Calculated properties

At the DFT (r2SCAN) level, Fe₂SbSe₃ [Pm] shows an electric field gradient V_zz at Sb of 22.7 ×10²¹ V/m², an EFG asymmetry parameter η at the Sb site of 0.62, a size of the Sb NMR quadrupolar coupling C_Q of 297 MHz and a highest pure quadrupole resonance frequency of antimony of 83.9 MHz.
At the DFT (r2SCAN) level, Sn₂Zn₂ScY [P6₃/mmc] shows a bare intraband plasma frequency ħω_p of 2.31 eV, a minimum Drude plasma frequency over polarization directions of 1.76 eV, a position of the lowest plasmon resonance of 13.73 eV, an opaque-surface solar absorptance α_sol of 47 %, a luminous transmittance of a 10 nm thick film of 22 % and an energy width ΔE of the hyperbolic window of 0.00 eV.
According to DFT (r2SCAN), substitutional N on the O site paired with substitutional N on the O site (NO–NO) in alpha-quartz GeO₂ [P3₁21] (remark: the host may rearrange around N_O–N_O(+2)) has a binding energy (positive means attraction) for (N_O-N_O)²⁺ formed from N_O⁺ + N_O⁺ of 2.92 eV.
At the DFT (PBEsol) level, KNaZn2P2 [P-3m1] shows a calculated electronic band gap of 1.04 eV.
At the Boltzmann equation in r²SCAN level, ZnK₂GeS₄ [I-42m] (temperature: 300) shows an avg. lattice thermal conductivity (LTC) at 300 K with the r2SCAN meta-GGA of 2.56 W m-1 K-1, a smallest principal value of the lattice thermal conductivity tensor at 300 K from the Boltzmann transport equation with r²SCAN of 1.45 W m-1 K-1, an anisotropy factor κ_lat(max)/κ_lat(min) at T = 300 K from the BTE with the r2SCAN meta-GGA of 3.28, an average frequency-normalised phonon linewidth at 300 K (Boltzmann transport, r2SCAN) of 3.15 % and an off-diagonal fraction κ_OD/κ_L at 300 K (BTE, r2SCAN) of 6.40 %.
According to DFT (PBEsol), Ag3PSe4 [Pmn21] has a min. optical phonon freq. at Γ (imag. as negative) of 15.10 cm^-1.
According to the study of adsorption in HSE06+D4 (starting from r²SCAN's structures), a (012)-oriented ordered NiGe₀.₇₅Si₀.₂₅ surface [P2₁/m] has a hydrogen adsorption energy E_ads at the HSE06-D4 level of -0.61 eV, an adsorption energy E_ads of CH₃ calculated using HSE06 with the D4 dispersion correction of -0.44 eV and an E_ads(H) − E_ads(CH₃) (HSE06+D4) of -0.17 eV.
At the DFT (r2SCAN) level, RhMg₂Sc [Cmcm] shows an electric field gradient V_zz at Sc of 4.36 ×10²¹ V/m², an EFG asymmetry parameter η at the Sc site of 0.50, a size of the Sc NMR quadrupolar coupling C_Q of 23.2 MHz, a highest pure quadrupole resonance frequency of scandium of 4.84 MHz, an electric field gradient V_zz at Mg of -1.35 ×10²¹ V/m² and an EFG asymmetry parameter η at the Mg site of 0.87.
According to DFT (r2SCAN), RbAcRhO3 [C2/m] has a magnitude of the spin contribution to the rhodium magnetic moment in the presence of SOC of 0.56 μ_B.
According to DFT (r2SCAN), HfBa₂S₂Te₂ [I4/mmm] has a min. optical phonon freq. at Γ (imag. as negative) of 51.51 cm^-1.
According to DFT (r2SCAN), Ba2WN3 [P-1] has an electron mass 10° off the [011] direction of 0.63 m0, a m_n* at 28° to the bc-plane normal of 0.70 m0 and an electron mass 16° off the [1−11] direction of 0.81 m0.
According to DFT (r2SCAN), Ca3MoN4 [Pmn21] has an rms vibrational amplitude of calcium along a single axis at T = 0 K of 0.048 Å, an rms vibrational amplitude of molybdenum along a single axis at T = 0 K of 0.033 Å and an rms vibrational amplitude of nitrogen along a single axis at T = 0 K of 0.058 Å.
According to DFT (r2SCAN), PtCs₂H₄F₁₀ [P2₁/c] has a calculated smallest valence-to-conduction band separation at the same k-point of 3.18 eV and a calculated band gap with SOC of 2.92 eV.
According to r²SCAN+rVV10, CsNbBr3Cl3 [R3m] has a shortest Nb–Cl distance of 2.37 Å, a shortest Nb–Br distance of 2.53 Å and a shortest Cs–Cl distance of 3.65 Å.
At the DFT (r2SCAN) level, A15 V3Ir [Pm-3n] shows a mean atomic volume of 13.5 Å³/atom. As measured, it has a volume of 13.70 Å³/atom (diffraction).
According to r²SCAN+U, FeRbCsF₆ [I-4m2] has a mean Bader charge on cesium atoms of 0.94 e, a mean Bader charge on rubidium atoms of 0.93 e, a mean Bader charge on iron atoms of 2.22 e and a mean Bader charge on fluorine atoms of -0.68 e.